DFT results

r2SCAN+rVV10 gives Pb2O3(100) deposited on BiScO3(010) a W_sep of 0.82 J m-2, a shortest interatomic distance across the interface of 2.15 Å and a dipole potential step across the interface of 0.29 eV.

MACE-MPA-0 (machine-learned potential) gives PbK2Se2O8 (space group R-3m) a formation energy from the elements of -1.37 eV/atom.

r2SCAN+rVV10 gives Y4AsTe2S (space group P2/m) an interband part of Im ε(ω) at a photon energy of 3 eV of 4.5 and an interband part of Im ε(ω) at a photon energy of 5 eV of 8.9.

DFT (r2SCAN) gives ZnPtLa (space group P-6m2) a formation energy from the elements of -0.94 eV/atom.

DFT (r2SCAN) gives Ru5Ti4Y (space group P4/mmm) a formation energy from the elements of -0.70 eV/atom.

DFT (r2SCAN) gives InNbTi (space group P63/mmc) a number of 3d electrons per titanium atom in filled states of 2.9, an occupied Ti 3d band center relative to the Fermi level of -1.40 eV, a number of 4d electrons per niobium atom in filled states of 4.3, an occupied Nb 4d band center relative to the Fermi level of -1.65 eV, a number of 5s electrons per indium atom in filled states of 1.1 and an occupied In 5s band center relative to the Fermi level of -6.32 eV.

DFT (r2SCAN) predicts that AlCu6Ge (space group Pmm2) has an interband part of Im ε(ω) at a photon energy of 0.5 eV of 89, an interband part of Im ε(ω) at a photon energy of 0.75 eV of 50, an interband part of Im ε(ω) at a photon energy of 1 eV of 23, an interband part of Im ε(ω) at a photon energy of 1.25 eV of 12, an interband part of Im ε(ω) at a photon energy of 1.5 eV of 7.8 and an interband part of Im ε(ω) at a photon energy of 2 eV of 6.2.

r2SCAN with HSE06 band edges gives H_i in MgNa4TeO6 (space group C2) (at the chemical potential limit most favorable to the defect) a defect formation enthalpy with the Fermi energy at midgap of 0.65 eV.

DFT (r2SCAN) gives Zn5AuSc6 (space group Cmmm) a Re(ε) at 633 nm of 0.59 and an imaginary part of the relative permittivity at 633 nm of 15.

r2SCAN+rVV10 predicts that EuFrSiS4 (space group P212121) has a magnetic moment at the Eu site of 6.34 μB.

r2SCAN with HSE06 band edges predicts that Mg_Y in YLa3O6 (space group Ia-3) (remark: further charges may be stable) has an E_ZPL (electron capture, initial charge 0) of 3.47 eV, a relaxation energy for electron capture in charge state 0 of 1.32 eV, a mean phonon energy ħω for electron capture at q = 0 of 49 meV, a S (Huang–Rhys, lower bound) for e⁻ capture at q = 0 of 27.2, a classical barrier height Eb for radiationless electron capture at defect charge 0 of 0.88 eV and an emission peak energy for radiative electron capture in charge state 0 of 2.15 eV.

DFT (r2SCAN) gives V2BaTeO8 (space group P21/c) a formation energy from the elements of -2.40 eV/atom.

HSE06 + spin-orbit coupling gives electrons in TiCaTeO6 (space group P312) a maximum power factor divided by relaxation time at room temperature of 4.4 ×10¹⁰ W/(m K² s), a maximum power factor divided by relaxation time at 600 K of 12 ×10¹⁰ W/(m K² s) and a maximum power factor divided by relaxation time at 900 K of 18 ×10¹⁰ W/(m K² s).

r2SCAN and r2SCAN+rVV10 gives Y4Te3S4 (space group C2/m) an electronic dielectric constant of 7.61, an index of refraction of 2.76, an optical birefringence of 0.376, a normal-incidence reflectivity from ε∞ of 0.219, an electronic polarisability of 49.7 Å³ per formula unit and a highest longitudinal-optic (LO) polar mode frequency of 328 cm-1.

DFT (r2SCAN) predicts that GaZr4C2 (space group Cmcm) (remark: metallic, and in good metals electrons carry most of the heat) has an electronic thermal conductivity from the Wiedemann–Franz law at room temperature of 19 W/m-K, a ratio of bulk to shear moduli (K/G) of 1.55, a longitudinal speed of sound of 6.70 km s⁻¹, a shear wave velocity of 3.95 km s⁻¹, an average speed of sound of 4.37 km s⁻¹, a ΘD of 511 K and a minimal lattice thermal conductivity (k_min) of 1.3 W/m-K.

DFT (r2SCAN) predicts that V2ULi2Se6 (space group C2/m) has a ΔE_hull of 0.0 meV per atom, a cohesive energy per atom of 4.31 eV/atom and a mass density of 5.73 g/cm3.

r2SCAN+rVV10 gives PuPbAgCl6 (space group P42nm) an average electron effective mass of 20.00 mₑ.

DFT (r2SCAN) gives Mg2CaSr3Ba2Si4O16 (space group Pm) an average electron effective mass of 0.44 mₑ.

r2SCAN+rVV10 and r2SCAN gives Ba4OI6 (space group P63mc) a conduction-band Fröhlich electron–phonon coupling constant of 4.13, an electron polaron binding energy of 85 meV, a Fröhlich coupling constant α for holes of 7.52 and an effective LO phonon energy ħω_LO of 19 meV.

rigid-ion Morse (force field) predicts that GeO2 (space group Fddd) has a mean atomic volume of 10.2 Å^3/atom. Measurements on GeO2 (P42/mnm) find a volume of 9.22 Å³/atom (diffraction).

DFT (r2SCAN) predicts that Pt in place of Co at the interface of CoSi2(111) on Si(111), type B (1.95×10¹⁴ per cm²) (remark: the contact is strongly strained; an idealized interface; this method failed its lab check) has a site energy w.r.t. the main interface site (substitutional, bulk-like Si) of 1.24 eV, an energy with respect to the main interfacial site when replacing Si in the first atomic layer of silicon of 0.09 eV, an energy for Co-site substitution in the second CoSi2 atomic layer with respect to the main interfacial site of 0.00 eV and an E(Co site, bulk CoSi2) − E(main interface site) of -0.47 eV.

vdW-DF-cx gives a (0001)-oriented surface of Sb7Te (space group R3m) a surface energy σ of 0.28 J m-2.

DFT (r2SCAN) predicts that AlCu (space group Cm) has a reflectivity (450 nm) of 74 %, a reflectivity (550 nm) of 73 %, a reflectivity (633 nm) of 73 % and a reflectivity (650 nm) of 73 %.

r2SCAN+rVV10 predicts that Zr3Hf2S7Se3 (space group P3m1) has a calculated Eg^dir of 0.923 eV.

DFT-PBEsol gives the (11-20) surface of SrAuP (space group P63/mmc) (8.6 Å film) an E_vac − E_VBM of 3.62 eV.

r2SCAN+rVV10 predicts that SnGeS2 (space group P21/m) has a Vzz at the Sn nucleus of -14.7 ×10²¹ V/m², an EFG asymmetry parameter η at the Sn site of 0.17, a Vzz at the Ge nucleus of -8.15 ×10²¹ V/m², an EFG asymmetry parameter η at the Ge site of 0.39, a magnitude of the Ge quadrupole coupling constant of 38.6 MHz and a maximum germanium nuclear quadrupole resonance (NQR) frequency of 6.35 MHz.

DFT (r2SCAN) predicts that ZnBeSeTe (space group R3m) has a mean atomic volume of 22.7 Å^3/atom.

DFT (r2SCAN) gives zeta-Ti4N3 a vibrational Helmholtz energy A_vib at 50 K of 72 meV per atom, a vibrational Helmholtz energy A_vib at 100 K of 71 meV per atom, a vibrational Helmholtz energy A_vib at 200 K of 65 meV per atom, a vibrational Helmholtz energy A_vib at 298 K of 53 meV per atom, a vibrational Helmholtz energy A_vib at 600 K of -21 meV per atom and a vibrational Helmholtz energy A_vib at 1000 K of -173 meV per atom.

DFT (r2SCAN) gives ReEuH9 (space group Cmcm) a size of the spin moment per europium atom with spin-orbit interaction included of 6.73 μB and a total spin moment M_spin with spin–orbit coupling (SOC) of 6.98 μB per formula unit.

r2SCAN + spin-orbit coupling gives VRaRbS4 (space group P21/m) a valence-band spin splitting of 0.00 meV, a valence-band spin-splitting coefficient α of 0.00 eV Å, a conduction-electron spin splitting of 0.00 meV and a spin-splitting parameter α of the conduction band of 0.00 eV Å.

r2SCAN+rVV10 gives RhLaCa (space group R-3m) a Vzz at the Ca nucleus of 0.72 ×10²¹ V/m², an EFG asymmetry parameter η at the Ca site of 0.00, a magnitude of the Ca quadrupole coupling constant of 0.714 MHz, a maximum calcium nuclear quadrupole resonance (NQR) frequency of 0.153 MHz, a Vzz at the La nucleus of 2.44 ×10²¹ V/m² and an EFG asymmetry parameter η at the La site of 0.00.

DFT (r2SCAN) predicts that Pd2SnGe (space group Pmn21) has a Vzz at the Sn nucleus of -11.7 ×10²¹ V/m², an EFG asymmetry parameter η at the Sn site of 0.02, a Vzz at the Ge nucleus of -5.36 ×10²¹ V/m², an EFG asymmetry parameter η at the Ge site of 0.57, a magnitude of the Ge quadrupole coupling constant of 25.4 MHz and a maximum germanium nuclear quadrupole resonance (NQR) frequency of 4.12 MHz.